First-principles data

Hg₃SbI₃ in No. 6 | PET-OMAD-S (machine-learned potential) | lowest zone-center optical phonon frequency (negative if imaginary) 15.57 cm⁻¹
orthoferrite TmFeO₃ | r²SCAN+U | average electron effective mass 3.80 m0
aluminum(111) deposited on strontium fluoride (111) | r²SCAN+rVV10 | interfacial distance 2.45 Å
Ca₂Cu₇Al₁₂ in No. 147 | r²SCAN | orbital-resolved DOS at E_F for Ca 3d (eV⁻¹ per Ca atom) 0.27 | orbital-resolved DOS at E_F for Cu 3d (eV⁻¹ per Cu atom) 0.069 | orbital-resolved DOS at E_F for Al 3p (eV⁻¹ per Al atom) 0.30
ZrTi₂Se₆ in No. 164, -1.2% strain applied along the [11̄00] axis | r²SCAN+D3(BJ) | D(E) averaged from about 0.2 eV below to about 0.2 eV above E_F 0.163 states/eV per atom | elastic strain energy 1.100 meV per atom | uniaxial stress (+ tensile, − compressive) -1.261 GPa
ScInF₄ in No. 15 | r²SCAN | Bader partial charge averaged over Sc sites 2.27 e | Bader partial charge averaged over In sites 0.92 e | Bader partial charge averaged over F sites -0.80 e
Mg₇Si₄O₁₄(OH)₂ in No. 5 | BLYP | atomic volume 9.8 Å³ per atom [lab value: Mg7Si4O14(OH)2 (Pmma): volume 9.28 Å³/atom (diffraction)]
Zn2ScSn in P4/mmm | SOGGA | atomic volume 17.6 Å³ per atom
Sm₂Zr₂O₇ in No. 227 | r²SCAN | root-mean-square displacement of Sm along one axis at 0 K 0.036 Å | root-mean-square displacement of Zr along one axis at 0 K 0.033 Å | root-mean-square displacement of O along one axis at 0 K 0.057 Å
YAuO₂ in No. 166 | r²SCAN | shear modulus μ 28.4 GPa | Young's modulus E 79.1 GPa | lateral contraction ratio ν 0.39 | ρ_calc 8.00 g cm⁻³ | modulus of hydrostatic compression 120 GPa | universal anisotropy index (5G_V/G_R + K_V/K_R − 6) 7.3
Rb₂HgS₂ in No. 57 | r²SCAN+rVV10 | atomic volume 33.2 Å³ per atom
KGdSiTe₄ in No. 4 | HSE06 | calculated smallest direct gap 1.82 eV | calculated band gap with SOC 1.58 eV